* BaSnTe2 in No. 14: r²SCAN+rVV10 vibrational Helmholtz free energy at 50 K 14 meV atom⁻¹, vibrational Helmholtz free energy at 100 K 4 meV atom⁻¹, vibrational Helmholtz free energy at 200 K -31 meV atom⁻¹, vibrational Helmholtz free energy at 298 K -77 meV atom⁻¹, vibrational Helmholtz free energy at 600 K -265 meV atom⁻¹, vibrational Helmholtz free energy at 1000 K -574 meV atom⁻¹
* Y3ScSn2 in No. 72: r²SCAN magnetic moment 0.0 μ_B/atom
* GeSi (0 0 1) in No. 4: r²SCAN surface energy per unit area 1.2 J/m^2
* ScAl2F9 (10-10) in No. 164, half a layer of F termination above AlF, 2 F and ScF, from the bulk band edges: r²SCAN surface electron affinity χ 3.9 eV
* Sr2Ni3 in No. 71: PET-OMat-S (machine-learned potential) Hill shear modulus 26.00 GPa, Hill-averaged Young's modulus 66.67 GPa, Poisson's ratio (Hill) 0.282, polycrystalline longitudinal sound velocity 3.883 km s⁻¹, polycrystalline shear wave velocity 2.139 km s⁻¹, Debye temperature Θ_D from the average sound velocity 259.2 K
* Cs3Pb2NpS6 in No. 12: r²SCAN+rVV10 effective mass of electrons at an angle of 6° to [10−1] 6.7 m_e, effective mass of electrons at an angle of 12° to [101] 12 m_e, electron effective mass along b 14 m_e
* HgGaCl in P3m1: LDA harmonic average of the effective mass of holes over crystal directions 0.525 m_e
* Sr3Rh2Zn9 in Immm: r²SCAN plasma energy 3.59 eV, RMS Fermi velocity 4.79 ×10⁵ m/s, ρ_0 × λ 19.8 ×10⁻¹⁶ Ω m², smallest intraband plasma frequency 2.76 eV, Drude plasma energy (maximum over directions) 4.79 eV, product of bulk resistivity and mean free path (ρ_0λ) along the optimal axis 11.8 ×10⁻¹⁶ Ω m²
* Ba2CuGa4Ge3 in No. 115: r²SCAN volumetric mass density 6.26 g/cc
* AgBiP2Se6 in No. 148, using the r2SCAN-rVV10 relaxed structure: G₀W₀@r²SCAN, plus r²SCAN's shift by spin-orbit coupling calculated bandgap 1.9 eV [experimental value: band gap = 1.44 eV (single crystal, optical transmission)]
* Ag3VSe4 in No. 31: r²SCAN+rVV10 E_hull 59 meV atom⁻¹, cohesive energy of the solid 3.49 eV atom⁻¹, volumetric mass density 5.80 g/cc
* NaAl2S3I in No. 8, in the AgAl2S3I lattice: LDA (remark: doubtful) harmonic average of the effective mass of holes over crystal directions 0.751 m_e
* YIrAl in No. 189: SevenNet-l3i5 (machine-learned potential) ΔH_f -0.9 eV atom⁻¹
* Ca2PI in No. 166: r²SCAN non-SOC r2SCAN band gap 1.93 eV
* Zr5Al3C(10-10) (P63/mcm)/Ca3WO6(010) (P21/c) stack: r²SCAN+rVV10 smallest cross-interface atomic separation 1.76 angstrom, interface dipole 1.27 eV
* ZnSn2O5 in No. 63, free holes: HSE06+SOC thermopower S with 1e+18 carriers/cm³ at 300 K 690 μV K⁻¹, thermopower S with 1e+19 carriers/cm³ at 300 K 491 μV K⁻¹, thermopower S with 1e+20 carriers/cm³ at 300 K 295 μV K⁻¹
* Ce2PdSi3 in No. 191: r²SCAN mean atomic volume 21 Å3/atom
* cubic boron monoarsenide in No. 216, under biaxial strain of +1% in the (110) plane: GGA-PBEsol min. optical phonon freq. at Γ (imag. as negative) 673.6 cm⁻¹, κ_l,avg (300 K) 1177 W/m·K, average lattice thermal conductivity of the isotopically pure crystal at 300 K 1354 W/m·K [experimental value: unstrained BAs (cubic, F-43m): thermal conductivity = 1300 W/(m K)]
* ScAl4N5 in No. 8, oxygen atom occupying a nitrogen lattice site (site 4 of 5), 1 out of 15: mTASK cell spin magnetic moment 1 μB, highest spin moment of any atom 0.284 μB
* RaPb2Se3 in No. 71: r²SCAN+SOC SOC-induced valence-band spin splitting 0.00 meV, valence-band spin-splitting coefficient α 0.00 eV Å, conduction-band spin splitting 0.00 meV, spin-splitting coefficient α_CB 0.00 eV Å
* Mn2Ni3Ga in No. 194, double counting: fixed, bands: r2scan, kelvin: 600: r²SCAN+DMFT at 600 K with a fixed double counting magnetic-ion PDOS normalized to the total DOS at the poorer DMFT gap edge (0 when the gap is absent or determined by a wide band) 0.00 %, average long-lived magnetic moment of the Mn atoms from DMFT 3.67 μB
* Ta6W in No. 148: r²SCAN Im ε_inter at ħω = 0.5 eV 79, Im ε_inter at ħω = 0.75 eV 22, Im ε_inter at ħω = 1 eV 11, Im ε_inter at ħω = 1.25 eV 8.3, Im ε_inter at ħω = 1.5 eV 7.7, Im ε_inter at ħω = 2 eV 10
* Na2CdRhF8 in No. 65: r²SCAN hole effective mass along a 33 m_e
* Zn2Cd4SeTe5 in No. 156, under biaxial strain of +3% in the (0001) plane: BEEF-vdW calculated minimum direct band gap 0.410 eV